crystal & space group & case & experimental value & method & remark & result \\
\hline
diamond-cubic germanium & - & $\mathrm{H_{i}}$–$\mathrm{Bi_{Ge}}$ complex & - & HSE06 & - & binding energy (positive if they attract) (Fermi level at the valence band's top) 0.20 eV; binding energy (positive if they attract) (Fermi level at mid-gap) 0.95 eV; binding energy (positive if they attract) (Fermi level at the conduction band's bottom) 1.10 eV; binding energy (positive if they attract) (between neutral defects) 1.62 eV \\
NdOCl (neodymium oxychloride) & P4/nmm & for T = 300 K & - & r2SCAN & - & lattice thermal conductivity (a) 7.8 W/(m K); lattice thermal conductivity (b) 7.8 W/(m K); lattice thermal conductivity (c) 2.1 W/(m K) \\
C$_8$H$_{20}$Br$_2$CoO$_6$ & P$\bar{1}$ & - & - & r2SCAN+rVV10 & - & shear modulus 9.3 GPa; Young's modulus 23.1 GPa; Poisson ratio 0.25; density 2.08 g/cm³; hydrostatic bulk modulus 13.1 GPa; universal anisotropy index 1.8 \\
MnP-type molybdenum monoarsenide & - & - & - & r2SCAN & - & density 8.72 g/cm³; energy above competing phases 44 meV/atom; cohesive energy 4.52 eV/atom; states at Fermi level 0.51 per eV per atom \\
SnRuGe & F$\bar{4}$3m & - & - & PBEsol & - & lowest optical phonon at the zone centre (negative if imaginary) 130.8 cm⁻¹ \\
C$_8$H$_4$K$_2$O$_4$ (dipotassium terephthalate) & P2$_1$/c & - & - & r2SCAN+rVV10 & - & gap slope with pressure -32.7 meV/GPa; theoretical gap slope with log volume 0.69 eV; theoretical least direct gap slope with log volume 0.60 eV; hydrostatic bulk modulus 21.2 GPa \\
Mg$_2$GaSbN$_4$ & Pmn2$_1$ & - & - & r2SCAN with HSE06 band edges & - & p type limit above valence band 1.32 eV; n type limit below conduction band 0.49 eV \\
LaYZn2Ge2 & #194 & - & - & r2SCAN & - & field gradient Vzz (La) 5.66 ×10²¹ V/m²; field gradient's asymmetry (La) 0.00; quadrupole coupling size (La) 28.2 MHz; highest NQR line (La) 6.04 MHz; field gradient Vzz (Zn) 2.87 ×10²¹ V/m²; field gradient's asymmetry (Zn) 0.00 \\
TmNi2Si2 & I4/mmm & - & - & r2SCAN & - & shear modulus 76.6 GPa; Young's modulus 197 GPa; Poisson ratio 0.28; density 7.89 g/cm³; hydrostatic bulk modulus 152 GPa; universal anisotropy index 0.18 \\
RhPt$_5$ & C2/m & - & - & r2SCAN & - & magnetic moment 0.5 μB/atom \\
La2Ni5C3 & P4/mbm & holes & - & r2SCAN + spin-orbit coupling & The undoped crystal's own electrons and holes change the coefficient by 10 μV/K or more up to 10²¹ per cm³ at 300 K, up to 10²¹ at 600 K and up to 10²¹ at 900 K, and the second set's often at heavier doping and lower temperature too. Those values hang on the overlap, and on giving electrons and holes the same relaxation time. r2SCAN can close a real gap & Seebeck coefficient at 900 K (doping 1e+18 per cm³) 21 μV/K; Seebeck coefficient at 900 K (doping 1e+19 per cm³) 21 μV/K; Seebeck coefficient at 900 K (doping 1e+20 per cm³) 26 μV/K; Seebeck coefficient at 900 K (doping 1e+21 per cm³) 57 μV/K \\
Sc$_2$W$_3$O$_{12}$ (scandium tungstate) & Pbcn & $\mathrm{V_{O}}$, position 8d, fractional coordinates 0.24, 0.32, 0.49, growth limit with the lowest E$_{form}$ for this defect & - & r2SCAN with HSE06 band edges & - & formation energy with Fermi level at valence band top (charge +2) -4.34 eV; formation energy with Fermi level at valence band top (charge +1) -0.78 eV; formation energy with Fermi level at valence band top (charge 0) 2.89 eV; formation energy with Fermi level at valence band top (charge -1) 8.81 eV; formation energy with Fermi level at valence band top (charge -2) 15.04 eV \\
cubic lanthanum titanium trioxide & Pm$\bar{3}$m & - & volume = 12.05 Å³/atom (diffraction) & r2SCAN & - & volume 12 Å³/atom \\
SrNi4O8 & R-3m & start: r²SCAN & - & spin-polarised G₀W₀@r2SCAN (with r2SCAN+U's spin-orbit coupling added) & - & splitting of the conduction edge between the spins by G0W0 from r2SCAN with spin-orbit coupling 0.00 eV; margin from the conduction edge up to the lowest empty d level by G0W0 from r2SCAN with spin-orbit coupling 0.00 eV \\
CeCo3B2 & #191 & - & - & r2SCAN+rVV10 & - & formation energy -0.4 eV/atom \\
BaY$_2$Si$_3$O$_{10}$ & P2$_1$/m & - & - & r2SCAN & - & electron density of states mass 0.48 m_e; effective density of conduction states at 300 K 8.3e+18 per cm³; distance to the next conduction band 0.44 eV; hole mass 6.6 m_e; hole density of states mass 8.6 m_e; effective density of valence states at 300 K 6.3e+20 per cm³ \\